{"formula": "Li2Pt (P6/mmm, Z = 1, diffraction)", "source": "experimental", "cell volume V [Å³]": 40.38}
{"formula": "Na2BaSnS4 (tetragonal, I-42d, Z = 4, single crystal)", "source": "experimental", "cell volume V [Å³]": 817.1}
{"formula": "YC2 (tetragonal, I4/mmm, Z = 2)", "source": "experimental", "cell volume V [Å³]": 82.8}
{"formula": "TaH16C6N2Cl4 (Pna21, Z = 4, 104 K, diffraction)", "source": "experimental", "cell volume V [Å³]": 1279}
{"formula": "FeS2 (Pa-3, Z = 4, diffraction)", "source": "experimental", "cell volume V [Å³]": 158.9}
{"formula": "CsSO3 (P63mc, Z = 4, diffraction)", "source": "experimental", "cell volume V [Å³]": 403.8}
{"formula": "LiFeW2O8 (C2/c, 48 atoms per cell, 293 K, diffraction)", "source": "experimental", "cell volume V [Å³]": 519.8}
{"formula": "Nd2TeO6 (P212121, Z = 4, 293 K, diffraction)", "source": "experimental", "cell volume V [Å³]": 514}